Formula, Symmetry, Case, Functional, Remark, Result, experimental value
K2Si2O5, "Cm, #8", -, DFT (r2SCAN), -, mass density 2.61 g cm⁻³; cohesive energy of the solid 5.45 eV atom⁻¹, K2Si2O5 (phase not stated): density = 2.5 g/cm³
NiCeGe, "F-43m, #216", temperature: 300, Boltzmann equation in PET-OMat (on a structure that the potential relaxed and DFT didn't), -, MLIP-BTE mean free path Λ50 at 50% thermal conductivity accumulation at 300 K 8.6 nm, -
MoLiNa2F6, "P2_1/c, #14", -, r2SCAN+U, the magnetic order is undecided, highest magnetic moment on any atom 1.74 Bohr magnetons; μ0M 0.30 T; energetic preference for ferromagnetism over the lowest-lying alternative ordering 0.0 meV per magnetic atom, -
ZrLi2N2, "P-3m1, #164", -, HSE06 under pressure (with r2SCAN's cells and pressures), -, HSE06 hydrostatic gap deformation potential ∂Eg/∂ln V -0.46 eV; HSE06 minimum direct gap deformation potential dE_g^dir/d ln V 0.09 eV, -
cubic Mg2Si, -, -0.8% uniaxial strain along [111], PET-MAD-S 1.6 (machine-learned potential), -, volume 21.0 Å3/atom, unstrained Mg2Si (Fm-3m): volume = 21.22 Å³/atom (diffraction)
InLiO2, "I4_1/amd, #141", "+2.4% biaxial strain in the (001) plane, other dimensions held", DFT (PBEsol), doubtful, mh* (harmonic average over directions) 1.721 m_0, -
SnInCaH, "P3m1, #156", -, r2SCAN+rVV10, -, ΔHf -0.38 eV atom⁻¹, -
CoVAs, "Pnma, #62", "double counting: fixed, kelvin: 600", "PBEsol+DMFT at 600 K with a fixed double counting, paramagnetic", -, charge gap of the paramagnetic DMFT solution 0.0 eV; m*/m_DFT from DMFT 1.9; DMFT Sommerfeld coefficient per mole of formula units 18.6 mJ/(mol K²); largest long-lived local moment along one axis in paramagnetic DMFT 0.9 Bohr magnetons; maximum root-mean-square z component of the instantaneous local moment in DMFT 2.09 Bohr magnetons, -
Mg5Pu7B6, "P31m, #157", -, DFT (PBE), -, magnetic moment 0.00 Bohr magnetons per atom, -
CaAgZn, Pnma, -, DFT (r2SCAN), -, mass density 5.42 g cm⁻³; decomposition energy (negative if stable) -1 meV atom⁻¹; cohesive energy of the solid 2.44 eV atom⁻¹; DOS at EF 0.55 per eV per atom, -
Ca2Ir, Cmce, -, DFT (r2SCAN), -, mass density 5.62 g cm⁻³; cohesive energy of the solid 4.06 eV atom⁻¹; DOS at EF 0.41 per eV per atom, -
CaSnO3, R-3, -, hybrid DFT (HSE06), -, magnetic moment 0.00 Bohr magnetons per atom, -
Pd3Sb2Se2, P-3m1, (0001) surface, DFT (r2SCAN), -, workfunction 5.55 eV, -
cubic perovskite CoSrO3, "Pm-3m, #221", "double counting: fixed, kelvin: 1200", PBEsol+DMFT at 1200 K with a fixed double counting, -, share of the density of states projected onto magnetic ions at the poorer gap edge in dynamical mean-field theory (0 if there is no gap or a wide band sets it) 0.0 %, -
"niobium-doped WS2 with a dopant concentration of 10^20.17 cm⁻³, annealed at 600 °C after growth at 950 °C, an anion share of 0.6 and a hydrogen partial pressure of 10^−3.5 bar", -, -, HSE06 defect energies in mass action, "hydrogen from H2 or its compound with the anion, whichever gives it the lower chemical potential", log₁₀(p/cm⁻³) 19.32; chemical-potential supersaturation -0.284 eV, -
LiAlI4, I-4, -, "r2SCAN, of the electrons alone, at long wavelengths", -, optical birefringence 0.022; index of refraction (n) 1.856, -
W3MoS6Se2, Cm, "sheet, 2 layers", HSE03, -, calculated smallest direct gap 1.825 eV, -
K3AuO, Pm-3m, -, mBJ, -, calculated electronic band gap 1.73 eV, -
rock-salt CsF, "Fm-3m, #225", -, DFT (PBEsol), -, bulk modulus K 26 GPa, bulk modulus = 23.5 GPa (rock-salt)
CdSr2P2, "Pmmn, #59", -, DFT (r2SCAN), -, "max(⟨me*⟩, ⟨mh*⟩) 0.35 m_0", -
ordered GaSe0.5S0.5, "R3m, #160", "ultrathin sheet, 3 layers", PBE+D3(BJ), -, cleavage energy Ecl 0.31 J/m², -
alpha-Sn, -, +4.5% biaxial strain in the (001) plane, PET-OMAD-S (machine-learned potential), -, elastic strain energy 18.77 meV atom⁻¹; average in-plane stress (σxx + σyy)/2 (tensile > 0) 1.675 GPa, -
AuNa4K, "P4/mmm, #123", -, DFT (r2SCAN), -, photon-energy span of the hyperbolic band 0.00 eV; CIELAB chroma 12; CIELAB L* 84; CIE a* 12; CIELAB b* -3; minimum ħω_p over polarizations 4.14 eV, -
HfTlTeSe(10-13), "P3m1, #156", -, r2SCAN+rVV10, -, surface energy per unit area 0.38 J/m², -
ordered InSe0.5S0.5, "R3m, #160", -, rev-vdW-DF2, -, "frequency of the lowest Γ-point optical mode (negative values denote imaginary frequencies) 41.95 1/cm; κl,avg (300 K) 7.542 W/(m K); κ_lat ⊥ c at 300 K 10.53 W/(m K); lattice thermal conductivity parallel to c (300 K) 1.573 W/(m K); average lattice thermal conductivity of the isotopically pure crystal at 300 K 7.632 W/(m K)", -
Heusler ZrNi2In, Fm-3m, -, DFT (LDA), -, calculated electronic band gap 0.00 eV, -
Fe2MnNi3O8, "R-3m, #166", -, DFT (r2SCAN), -, energy of the FM state above the lowest magnetic order (collinear or noncollinear) 211 meV per magnetic atom, -
ReMoS4, "Pm, #6", "ultrathin sheet, 2 layers", PBE+D3(BJ), -, cleavage energy Ecl 0.59 J/m², -
ordered CsI0.5Cl0.5, "Fm-3m, #225", -, r2SCAN+rVV10, -, magnetic moment 0.00 Bohr magnetons per atom, -
2H-TaS2, P63/mmc, "sheet, 1 layer", DFT (LDA), -, cleavage energy Ecl 0.23 J/m², -
CoCsO2, "Cmce, #64", -, "PBEsol+DMFT at 600 K, paramagnetic", -, maximum root-mean-square z component of the instantaneous local moment in DMFT 3.66 Bohr magnetons; largest long-lived local moment along one axis in paramagnetic DMFT 3.6 Bohr magnetons; paramagnetic bandgap Eg calculated with DMFT 2.1 eV, -
sphalerite ZnSe, -, -1.6% uniaxial strain along [001], DFT (PBEsol), -, mass density 5.393 g cm⁻³; mean distance to the closest neighbouring atom 2.435 Å; smallest first-neighbour distance of zinc 2.435 Å; largest Zn–ligand distance in the first coordination shell 2.435 Å; avg. transverse strain εT 0.609 %, "unstrained ZnSe (cubic, F-43m): density = 5.266 g/cm³ (300 K)"